Calculated properties

With r2SCAN+D3(BJ), we obtain for InAsS3 in C2/m (at the lattice parameters of InSbS3) (remark: without LO-TO splitting) a highest phonon wavenumber at q = 0 (without LO–TO splitting) of 338 cm^-1.

Calculations on Ba2IrH5 in I4mm with DFT-PBEsol (remark: without LO-TO splitting) yield a highest phonon wavenumber at q = 0 (without LO–TO splitting) of 1918 cm^-1.

With DFT-PBEsol, we obtain for LuBaO6Br in P312 (at p = 9 GPa) (remark: without LO-TO splitting) a highest phonon wavenumber at q = 0 (without LO–TO splitting) of 664 cm^-1.

With DFT-PBEsol, we obtain for tetragonal BaO2 in I4/mmm (+1.5% uniaxial strain along [001]) (remark: without LO-TO splitting) a highest phonon wavenumber at q = 0 (without LO–TO splitting) of 908 cm^-1. When unstrained BaO2 (I4/mmm) is measured, the highest zone-centre phonon is 843 cm⁻¹ (powder, Raman).

With DFT-PBEsol, we obtain for Cu2Nb in Immm (at the lattice parameters of NbNi2) (remark: without LO-TO splitting) a highest phonon wavenumber at q = 0 (without LO–TO splitting) of 279 cm^-1.

Calculations on ordered HgS0.6Te0.4 in I-4m2 (at the lattice parameters of Cd5S3Te2) with MACE-MPA-0 (machine-learned potential) (remark: without LO-TO splitting) yield a highest phonon wavenumber at q = 0 (without LO–TO splitting) of 226 cm^-1.

Calculations on AlV3Zr2 in R-3m with SevenNet-0 (machine-learned potential) (remark: without LO-TO splitting) yield a highest phonon wavenumber at q = 0 (without LO–TO splitting) of 297 cm^-1.

Calculations on SnGe2 in Pnnm with DFT (r2SCAN) (remark: without LO-TO splitting) yield a highest phonon wavenumber at q = 0 (without LO–TO splitting) of 238 cm^-1.

Calculations on NiRh2ScB in P4/mmm (+1.5% biaxial strain parallel to (110)) with MACE-MPA-0 (machine-learned potential) (remark: without LO-TO splitting) yield a highest phonon wavenumber at q = 0 (without LO–TO splitting) of 525 cm^-1.

Calculations on Rh3Mn2Mg in P4/mmm with PET-OMat-S (machine-learned potential) (remark: without LO-TO splitting) yield a highest phonon wavenumber at q = 0 (without LO–TO splitting) of 298 cm^-1.

With PET-MAD-S 1.6 (machine-learned potential), we obtain for GaLaSi2 in P-3m1 (at the lattice parameters of LaAlSi2) (remark: without LO-TO splitting) a highest phonon wavenumber at q = 0 (without LO–TO splitting) of 360 cm^-1.

Calculations on RhTa5 in C2/m with PET-OMat-S (machine-learned potential) (remark: without LO-TO splitting) yield a highest phonon wavenumber at q = 0 (without LO–TO splitting) of 182 cm^-1.